DFT results

formula; symmetry; case; functional; remark; result; experimental value
Ta2AuAl; I4/mmm; -; PET-MAD-S 1.6 (machine-learned potential); -; average volume per atom 16.6 Å3/atom; -
ZrOS; P213; Nb on Zr's site; r2SCAN with HSE06 band edges; -; "unpaired-electron count n_unp at a net charge of +1 0.00; unpaired-electron count n_unp at a net charge of 0 1; unpaired-electron count n_unp at a net charge of -1 2"; -
Cs3PuO4(OH)2·3H2O; C2/c; -; r²SCAN; -; "maximum phonon wavenumber 3719 cm⁻¹; maximum ω_LO(Γ) 3719 cm⁻¹; ⟨ω_ph⟩ 802 cm⁻¹; Debye characteristic temperature from the first moment of the phonon spectrum 1538 K; largest gap in the phonon spectrum 1242 cm⁻¹; zero-point energy 149.1 meV atom⁻¹"; -
Ag2SeI4; I4/m; -; optB88-vdW; -; electron band mass 0.61 m_e; -
Heusler ScPd2Sn; Fm-3m; -; r²SCAN; -; "ρ_calc 8.90 g cm⁻³; E_hull (compound itself excluded from the hull) -36 meV atom⁻¹; D(E_F) 0.43 per eV per atom"; -
LaZrF7; P21; -; r²SCAN; -; 46 component of the elastic stiffness tensor in Voigt notation 1.9 GPa; -
cubic La2Hf2O7(110) on top of rhombohedral LaAlO3(10-14); -; -; r2SCAN+rVV10 with HSE06 band edges; -; "hole barrier from the film into the substrate 0.12 eV; electron barrier from the substrate into the film 0.78 eV"; -
AgTaS3; Cmcm; N(S), on the 8f position with (x, y, z) = (0, 0.33, 0.57); r2SCAN with HSE06 band edges; -; "(+1/0) charge transition level above the VBM 0.36 eV; (+1/0) charge transition level below the CBM 0.03 eV"; -
LaFeF6; Fm-3m; (110)-plane biaxial strain: +1.6%; HSE; -; "ρ_calc 3.249 g cm⁻³; mean NN distance 1.992 angstrom; minimum first-shell coordination distance d_min of Fe 1.937 angstrom; distance from iron to the furthest atom in its first coordination sphere 1.962 angstrom; lattice strain perpendicular to the (110) planes -1.579 %"; -
SnW2O8; P2/c; -; r²SCAN; -; "electron Fröhlich coupling constant 2.18; E_b (electron polaron) 147 meV; polaron-renormalized electron effective mass 1.4 m_e; mean polar LO phonon energy 66 meV"; -
CsSmGeSe4; P212121; -; HSE06+D3; -; "cell parameter a 6.626 angstrom; b lattice parameter 6.969 angstrom; cell length c 17.988 angstrom"; a = 6.707, b = 7.067, c = 18.334 Å (298 K, diffraction, on the paper's own axes)
NaPbCuS2; P2/c; -; r2SCAN shifted to the HSE06 gap; -; "RI (long-wavelength limit) 2.48; clamped-ion dielectric permittivity ε(∞) 6.15; refractive index n (λ = 589 nm) 2.68; static electronic birefringence 0.105; birefringence Δn at 589 nm 0.126; lowest photon energy with direct absorption coefficient α_dir ≥ 1 μm⁻¹ 2.83 eV"; -
CaFeNiSi2; C2; -; r2SCAN+rVV10; -; enthalpy of formation -0.48 eV/atom; -
RuIr2Cu2Al4; I-4m2; -; r²SCAN; -; "cell parameter a 4.049 angstrom; cell length c 17.30 angstrom; ρ_calc 8.439 g cm⁻³; mean NN distance 2.473 angstrom; shortest nearest-neighbor distance 2.454 angstrom"; -
BaSrZnGe; F-43m; -; r²SCAN; -; "Q_LSP (−ε′/ε″) at 633 nm 0.10; total solar absorptance of an opaque surface 40 %; luminous transmittance of a 10 nm thick film 23 %; average imaginary part of the interband relative permittivity (800–2500 nm) 46"; -
C13H6F3I2N; P212121; at 4 GPa; B1WC; -; calculated minimum direct energy gap 2.789 eV; -
GeSi7; Cm; -0.8% biaxial strain in the (001) plane; LC-ωPBE; without LO-TO splitting; highest phonon wavenumber at q = 0 (without LO–TO splitting) 568 cm⁻¹; -
MgZr3N; Pmmm; -; r²SCAN; -; "average DOS within approximately ±0.2 eV of the Fermi level 0.500 states/eV per atom; orientationally averaged unscreened plasma frequency 3.325 eV; directionally averaged resistivity–mean free path product 19.28 10⁻¹⁶ Ω m²"; -
hexagonal InGaO3(10-12) with a monoclinic Ni3Sn4(100) overlayer; -; -; r2SCAN+rVV10; this method failed a lab check: work of separation; work of separation per unit area 1.81 J/m²; -
AgPtAuF6; P-31c; -; r2SCAN shifted to the HSE06 gap; -; "calculated absorption onset relative to the band gap 0.39 eV; lowest photon energy with direct absorption coefficient α_dir ≥ 10 μm⁻¹ 3.17 eV; optical absorption coefficient for vertical transitions at a wavelength of 589 nm 0.00 per μm; ideal solar conversion efficiency of a 0.5 micron thick PV cell without phonon-assisted absorption 3.6 %"; -
CsCl-type MnNi; -; -; r²SCAN; -; DOS at the Fermi level 0.51 per eV per atom; -
Be2Fe on α-Ga2O3(0001); -; -; r2SCAN with HSE06 band edges; this method failed its lab check; "n-type barrier height 0.04 eV; p-type barrier height 4.58 eV"; -
BaSrAuAs; F-43m; on the lattice of BaSrAuSb; HSE; -; calculated minimum direct energy gap 1.333 eV; -
Zr2Ti3Si4; P21/c; -; r²SCAN; -; average volume per atom 16.2 Å3/atom; -